Benchmark for UMoO6 (P21/c)

Formation energy. Calculations give -2.682 eV/atom with r2SCAN and -2.678 eV/atom with r2SCAN+rVV10. Experiment gives -1972 kJ/mol, or -2.555 eV per atom (formation enthalpy, at 298 K, by scanning calorimetry of its decomposition).

Volume. Calculations give 15.56 Å³/atom with r2SCAN+rVV10 and 16.63 Å³/atom with r2SCAN. In the lab it is 16.21 Å³/atom (diffraction).